Within r2SCAN meta-GGA, vanadium telluride (V₂Te₃) (#2) is found to have an elastic modulus c11 of 89.0 GPa, an elastic modulus c12 of 29.0 GPa, an elastic modulus c13 of 24.0 GPa, an elastic modulus c22 of 89.7 GPa, an elastic modulus c23 of 30.7 GPa and an elastic modulus c33 of 108 GPa.
Within r2SCAN+U, magnesium nickel iridium oxide (MgNi₂IrO₆) (#146) (at 600 K) is found to have a lattice thermal conductivity along the a axis of 5.0 W/m·K, a κL,b of 5.0 W/m·K and a lattice thermal conductivity along the c axis of 5.0 W/m·K.
K₂SeF₆ (#164) was studied in r2SCAN meta-GGA, where its F-site Vzz equals 12.9 ×10²¹ V/m² and its quadrupole asymmetry parameter for fluorine equals 0.08.
Within r2SCAN meta-GGA, Hf3GaC (Cmcm) is found to have a number of electrons in occupied 5d states per Hf atom of 2.9, an EF-referenced center of mass of the occupied Hf 5d partial DOS of -2.33 eV, a number of electrons in occupied 4s states per Ga atom of 1.1, an EF-referenced center of mass of the occupied Ga 4s partial DOS of -6.74 eV, a number of electrons in occupied 4p states per Ga atom of 2.5 and an EF-referenced center of mass of the occupied Ga 4p partial DOS of -2.31 eV.
Hg₃SbI₃ (#6) was studied in r2SCAN+rVV10, where its energy separation between the two highest valence bands equals 0.30 eV.
Within r2SCAN meta-GGA, CaCo₂Si₂N (#139) is found to have an interband ε2 at 3 eV of 10 and an interband ε2 at 5 eV of 4.4.
Within r2SCAN+rVV10, a (001)-oriented surface of lead tin telluride (PbSnTe₂) (#123) (remark: perhaps lowered by a distortion) is found to have a γ_surf of 0.42 J/m2.
CdAl2 (Fm-3m) was studied in PET-OMat-S (machine-learned potential) (remark: without LO-TO splitting), where its highest-frequency Γ mode without LO–TO splitting equals 205 1/cm.
Within r2SCAN+U, In₂UBr₂Cl₄ (#12) is found to have an average QTAIM charge of In of 0.81 e, an average QTAIM charge of U of 2.36 e, an average QTAIM charge of Br of -0.64 e and an average QTAIM charge of Cl of -0.68 e.
Within r2SCAN+rVV10, cesium lithium plutonium sulfide (CsLiPu₂S₄) (#63) is found to have a valence-band separation Ev1 − Ev2 within the VBM spin channel of 0.23 eV.
Within r2SCAN with spin–orbit coupling, Y2IrO6 (P42/mnm) is found to have a magnetocrystalline anisotropy constant of -4.99 MJ/m³ and a magnetocrystalline anisotropy energy of -3.8 meV per magnetic atom.
Within r2SCAN meta-GGA, intermetallic MnPt₃Cu (#63) is found to have a net magnetization of 0.00 μ_B/atom.
Ag₂HgSnSeS₃ (#8) was studied in HSE06 with spin–orbit coupling, where its undoped electrical conductivity over relaxation time at 600 K equals 0.0014 ×10¹⁸ per Ω m s and its undoped electrical conductivity over relaxation time at 900 K equals 0.041 ×10¹⁸ per Ω m s.
Within r2SCAN meta-GGA, Ba2RhTeO6 (R-3m) is found to have a max. phonon frequency of 682 1/cm and a highest Γ-point LO phonon wavenumber of 682 1/cm.
Within HSE06 hybrid DFT, the Sn 3d5/2 core level of SnTa2O6 (C2/c) is found to have an EB referred to the valence-band maximum (VBM) of 482.27 eV.
Within r2SCAN+U, Fe2BP3O12 (P63/m) is found to have a net magnetization of 0.00 μ_B/atom.
Hf₄Al₂CN (#164) was studied in r2SCAN meta-GGA, where its N-site Vzz equals -0.31 ×10²¹ V/m², its quadrupole asymmetry parameter for nitrogen equals 0.00, its N quadrupolar coupling constant CQ (absolute value) equals 0.152 MHz and its highest zero-field quadrupole resonance frequency of the N nuclei equals 0.114 MHz.
Pb₂OSe (#122) was studied in PBE0, where its theoretical band gap equals 1.33 eV.
Ti₅C₄O (#12) was studied in r2SCAN meta-GGA, where its interband ε2 at 0.5 eV equals 23, its interband ε2 at 0.75 eV equals 10, its interband ε2 at 1 eV equals 12, its interband ε2 at 1.25 eV equals 11, its interband ε2 at 1.5 eV equals 9.6 and its interband ε2 at 2 eV equals 9.6.
Within PET-OMat-S (machine-learned potential), ilmenite-type ZnSiO3 (R-3) is found to have a mean atomic volume of 9.3 A^3/atom. In experiments on ZnSiO3 (C2/c), the volume is 11.05 Å³/atom (diffraction).
Within r2SCAN+U, manganese tantalum oxide (Mn₃Ta₂O₈) (#88) is found to have a minimum tantalum–oxygen bond distance d_min of 1.93 Å and a minimum manganese–oxygen bond distance d_min of 2.00 Å.
Within r2SCAN meta-GGA, intermetallic Ta₅Ru₆Cu (#71) is found to have an interband ε2 at 3 eV of 30 and an interband ε2 at 5 eV of 16.
Within r2SCAN+U, yttrium magnesium chromium oxide (Y₄MgCr₃O₁₂) (#2) is found to have a formation enthalpy of -3.23 eV/atom.
Within DFT (PBEsol), a (101̄0)-oriented intermetallic Mg₃Y₂Cu surface (#194) (5.1 Å film) (remark: doubtful) is found to have a DOS within ~0.2 eV of EF of 1.112 states/eV per atom.